Computed values

| Formula | Symmetry | Case | Method | Remark | Result | expt. |
|---|---|---|---|---|---|---|
| amorphous Co0.6Ti0.19Si0.07B0.14 | - | - | r2SCAN | a learned potential made the glass; this method failed its lab check | vibrational thermal conductivity κ_vib (300 K) 0.90 W/m-K | - |
| RbBaSrO6Br | No. 160 | - | r²SCAN+D3(BJ) | doubtful | hole effective mass (harmonic mean over directions) 2.699 mₑ | - |
| Rb6IrAu5Sb4 | P2/m | - | r²SCAN+rVV10 | - | atomic volume 32.0 Å³/atom | - |
| AgMg2InSe4 | Cm | - | r²SCAN+rVV10 | - | ΔE_hull 36 meV per atom; E_coh per atom 3.48 eV atom⁻¹; crystallographic density D_x 4.56 g/cm3 | - |
| Sc2SiSe | No. 166 | - | r2SCAN | - | formation energy from the elements -1.32 eV atom⁻¹ | - |
| 2D heterostructure MoxW1−xS2 (x = 0.25)/WSTe | - | - | HSE06 with r²SCAN's spin-orbit shift | - | calculated bandgap of WSTe 1.65 eV; calculated bandgap of Mo0.25W0.75S2 2.05 eV | - |
| NaAgZrCl6 | P-31c | - | r²SCAN+rVV10 | - | hole effective mass m_h* in the (001) plane 15 mₑ; effective hole mass along the crystallographic c axis 18 mₑ | - |
| NaP | P212121 | - | r2SCAN | - | average Bader charge of Na 0.83 e; average Bader charge of P -0.83 e | - |
| ε-Ti2N | P42/mnm | - | LDA | - | atomic volume 11.7 Å³/atom | volume 12.37 Å³/atom (diffraction) |
| RbAgS | No. 187 | - | r2SCAN | - | m_e* 0.13 mₑ | - |
| film of rock-salt MgO (100) on rhombohedral KHoS2 (10-14) | - | - | r²SCAN+rVV10 | - | work of separation W_sep 0.359 J m-2; shortest distance across the interface 2.84 Å; interface dipole barrier 0.321 eV | - |
| ScFeSb | No. 186 | spins ferromagnetic | PBEsol | - | lattice parameter along the a axis 4.328 Å; lattice parameter c 6.546 Å; crystallographic density D_x 6.960 g/cm3; nearest-neighbor distance averaged over all atoms 2.632 Å | - |